## Ni0.5Fe0.5TiO3 in R-3, random alloy
r2SCAN+U results
formation energy from the elements: -2.5 eV atom⁻¹

## MgZn3SeTe3 in Cm, neutral Te_Se, 32-atom cell, from the pure elements
PBEsol results
E_form: 0.5 eV

## Mg4Au3Ge in P4/mmm
r2SCAN results
optical dielectric constant (real part, 633 nm): -29
imaginary dielectric function ε2(633 nm): 11

## MgCdPb4S2Se4 in Cm
r2SCAN results
highest phonon frequency at q = 0 for the cell used in the calculation: 296.7 cm^-1
energy of mixing ΔE_mix (reference states: MgPb2SSe2 and CdPb2SSe2, both in space group Cmc21): 0.342 meV atom⁻¹

## ordered Hf1.5Zr0.5Ni in Cmcm
r2SCAN results
bare intraband plasma frequency ħω_p: 2.24 eV
minimum unscreened ħω_p over polarizations: 2.00 eV
lowest-energy plasmon: 16.35 eV
−ε1/ε2 at 633 nm: 0.32
solar absorptance αs (opaque): 35 %
visible light transmission (VLT) through a 10 nm film: 23 %

## Cr3Al4 in I4/mmm
MVS results
density of electronic states g(E) within roughly 0.2 eV on either side of the Fermi level: 0.402 states/eV per atom
degree of spin polarisation around EF: -10.51 %
largest local magnetic moment (spin contribution): 2.373 μB

## Hg3S2Se in Cmc21
HSE06 results
remark: doubtful: the gap is so narrow that the bands may be inverted
hole eff. mass (directional harmonic avg.): 0.084 m₀

## BaMgPdZn2 in Imm2
r2SCAN results
elastic tensor component C11: 63.2 GPa
elastic tensor component C12: 33.9 GPa
elastic tensor component C13: 41.7 GPa
elastic tensor component C22: 67.7 GPa
elastic tensor component C23: 42.4 GPa
elastic tensor component C33: 66.5 GPa

## MnPt2AsF3 in Imma
r2SCAN+rVV10 results
mean atomic volume: 15 A^3/atom

## FeNiIr6 in P4/mmm
r2SCAN results
Fe-3d N(EF) per eV per Fe atom: 0.50
Ni-3d N(EF) per eV per Ni atom: 1.10
Ir-5d N(EF) per eV per Ir atom: 0.94

## TlNiMo2O8 in P-3m1
r2SCAN+U results
electron density-of-states effective mass: 6.2 m₀
effective density of states in the conduction band at 300 K: 3.9e+20 per cm³
energy distance to the next-lowest conduction band with the same spin orientation: 2.93 eV
valence-band hole effective mass: 2.9 m₀
m*_DOS,h: 2.5 m₀
effective density of states for holes at T = 300 K: 1e+20 per cm³

## Er4Pt9Al24 in P-1
r2SCAN results
Drude plasma frequency: 3.30 eV
rms band velocity at the Fermi level: 6.26 ×10⁵ m/s
interconnect figure of merit ρλ: 29.9 ×10⁻¹⁶ Ω m²
ħω_p,min: 2.05 eV
Drude plasma energy (maximum over directions): 3.83 eV
ρλ product along the best axis: 23.2 ×10⁻¹⁶ Ω m²

## YVB4 in Pbam
r2SCAN results
Y-4d N(EF) per eV per Y atom: 0.19
V-3d N(EF) per eV per V atom: 0.61
B-2p N(EF) per eV per B atom: 0.052

## BaB2S4 in R-3c
r2SCAN+rVV10 results
convex hull distance ΔE_hull: 32 meV atom⁻¹
cohesive energy (E_coh): 5.01 eV atom⁻¹
mass density: 2.84 g cm⁻³

## Sc13In2 in P-1
r2SCAN results
formation energy from the elements: -0.1 eV atom⁻¹

## La4CoRu3Si4 in P-4m2
r2SCAN results
calculated band-gap energy: 0.0 eV

## ordered Ga0.5Al0.5 in P-1
r2SCAN results
number of electrons in occupied 4s states per Ga atom: 1.2
band center ε_4s − EF of occupied Ga states: -5.56 eV
number of electrons in occupied 4p states per Ga atom: 2.0
band center ε_4p − EF of occupied Ga states: -4.52 eV
number of electrons in occupied 3p states per Al atom: 1.9
band center ε_3p − EF of occupied Al states: -4.84 eV

## C8H8N2OS in P-1
r2SCAN+rVV10 results
electric field gradient Vzz at O: 17.4 ×10²¹ V/m²
electric field gradient asymmetry η at the oxygen nucleus: 0.88
magnitude of the O quadrupole coupling constant: 10.8 MHz
highest zero-field quadrupole resonance frequency of the O nuclei: 2.90 MHz
electric field gradient Vzz at S: 21.7 ×10²¹ V/m²
electric field gradient asymmetry η at the sulfur nucleus: 0.38

## EuZrS3 in Pnma
r2SCAN results
calculated band-gap energy: 0.0 eV
measured: optical gap = 1.09 eV (at an unstated temperature, by ultraviolet-visible-near-infrared spectroscopy)

## NbCr3Ga2C2 in P3m1
r2SCAN results
mean atomic volume: 13 A^3/atom

## Sr3P2H4 in C2/m
r2SCAN+rVV10 results
mean atomic volume: 19 A^3/atom

## CaMo2Al20 in Fd-3m
r2SCAN results
formation energy from the elements: -0.2 eV atom⁻¹

## Ti3S in Cmcm
r2SCAN results
formation energy from the elements: -0.9 eV atom⁻¹

## Pd8Ga2Sb in C2/m
r2SCAN results
electric field gradient Vzz at Ga: 3.40 ×10²¹ V/m²
electric field gradient asymmetry η at the gallium nucleus: 0.38
magnitude of the Ga quadrupole coupling constant: 14.0 MHz
highest zero-field quadrupole resonance frequency of the Ga nuclei: 7.19 MHz
electric field gradient Vzz at Sb: -10.2 ×10²¹ V/m²
electric field gradient asymmetry η at the antimony nucleus: 0.32

## FeCoPd2Mn2Ni2 in P2/m
PBEsol results
remark: doubtful
net magnetization: 0.4 μ_B/atom

## YPt3As in I4mm, Ag_Pt (8-fold site), 1 in 15
HSE06 results
density of electronic states g(E) within roughly 0.4 eV on either side of the Fermi level: 0.363 states/eV per atom

## BiVO4 in Pnna
r2SCAN results
ε_elec from r2SCAN: 6.34

## Sr3Au8Sn3 in Pnnm
r2SCAN results
calculated band-gap energy: 0.0 eV

## niccolite (NiAs), (11-24)-oriented surface, no spin
r2SCAN+rVV10 results
E_vac − EF: 5.0 eV

## CuPdSbS3 in P212121, F_S, site 4a at 0.22 0.13 0.91
r2SCAN with HSE06 band edges results
remark: further charges may be stable
ZPL position for hole capture by a center of charge -1: 0.86 eV
E_rel (h⁺ capture at q = -1): 0.32 eV
average phonon energy for hole capture in charge state -1: 9 meV
lower limit of the Huang-Rhys parameter for hole capture at q = -1: 36.5
classical activation barrier to radiationless hole capture at a centre of charge -1: 0.23 eV
emission peak energy for radiative hole capture in charge state -1: 0.54 eV

## Y5PtSb2 in Pnma
r2SCAN+rVV10 results
DOS at EF with SOC: 0.49 per eV per atom

## Nb3Ni3C in Fd-3m
r2SCAN results
one-dimensional r.m.s. amplitude of vibration of niobium atoms at 298 K: 0.075 angstrom
one-dimensional r.m.s. amplitude of vibration of nickel atoms at 298 K: 0.074 angstrom
one-dimensional r.m.s. amplitude of vibration of carbon atoms at 298 K: 0.066 angstrom